HSE predicts that TcAgRbF6 (space group P-31c) has a theoretical direct gap Eg^dir of 4.71 eV.
HSE predicts that Pb2O3 (space group Pmn21) has a theoretical direct gap Eg^dir of 1.25 eV, a theoretical Eg^SOC of 0.88 eV and a theoretical direct band gap with SOC of 1.24 eV.
HSE gives TbBS3 (space group Pna21) (remark: 4f levels left out) a theoretical direct gap Eg^dir of 3.36 eV.
r²SCAN gives α-SbO2 a theoretical direct gap Eg^dir of 2.65 eV. Experiment gives it a band gap of 3.26 eV (powder, UV-vis absorption at room temperature).
HSE gives ScCuLi2O4 (space group I-4m2) a theoretical direct gap Eg^dir of 1.85 eV.
HSE gives Re2CaBa3N6 (space group P-3m1) a theoretical direct gap Eg^dir of 2.46 eV, a theoretical Eg^SOC of 2.41 eV and a theoretical direct band gap with SOC of 2.41 eV.
HSE predicts that LaSiTe3 (space group P21/c) has a theoretical direct gap Eg^dir of 2.31 eV.
HSE gives W2TlCs3S8 (space group P-3m1) a theoretical direct gap Eg^dir of 2.73 eV, a theoretical Eg^SOC of 2.43 eV and a theoretical direct band gap with SOC of 2.45 eV.
HSE predicts that NpNiPb2O8 (space group Cmmm) has a theoretical direct gap Eg^dir of 2.63 eV.
HSE gives CuBaCl3 (space group P21/c) a theoretical direct gap Eg^dir of 4.48 eV and a theoretical Eg^SOC of 4.46 eV.
HSE predicts that SmLuS3 (space group Cmcm) (remark: 4f levels left out) has a theoretical direct gap Eg^dir of 1.96 eV.
HSE predicts that C14H10Cl2N2O (space group P-1) has a theoretical direct gap Eg^dir of 3.78 eV and a theoretical Eg^SOC of 3.78 eV.
r2SCAN+rVV10 gives C10H6N12O8 (space group P21/c) a theoretical direct gap Eg^dir of 3.70 eV.
HSE gives Ag2HgGeSe4 (space group I-42m) a theoretical direct gap Eg^dir of 0.51 eV.
HSE gives LiGd3W3SiO16 (space group P-4) a theoretical direct gap Eg^dir of 5.17 eV.
HSE predicts that (C8H12N2)(C2H2O4) (space group P-1) has a theoretical direct gap Eg^dir of 4.28 eV and a theoretical Eg^SOC of 4.28 eV.
r2SCAN+U gives Zn3V4P6O24 (space group P-1) a theoretical direct gap Eg^dir of 1.70 eV.
HSE predicts that V2GaO6 (space group P42nm) has a theoretical direct gap Eg^dir of 2.44 eV.
r²SCAN gives Ta2CuLaO7Cl (space group P4/mmm) a theoretical direct gap Eg^dir of 0.92 eV and a theoretical Eg^SOC of 0.87 eV.
r2SCAN+U gives Ti2Cr2O7 (space group P-1) a theoretical direct gap Eg^dir of 2.24 eV.
HSE predicts that rhombohedral BiBaO3 (space group R-3) has a theoretical direct gap Eg^dir of 1.82 eV.
r2SCAN+U gives AlFeLi2O4 (space group C2221) a theoretical direct gap Eg^dir of 3.56 eV.
r2SCAN+rVV10 predicts that In2PoSe2 (space group I41md) has a theoretical direct gap Eg^dir of 1.43 eV and a theoretical Eg^SOC of 1.08 eV.
HSE gives ZnMg4O5 (space group C2/m) a theoretical direct gap Eg^dir of 5.76 eV.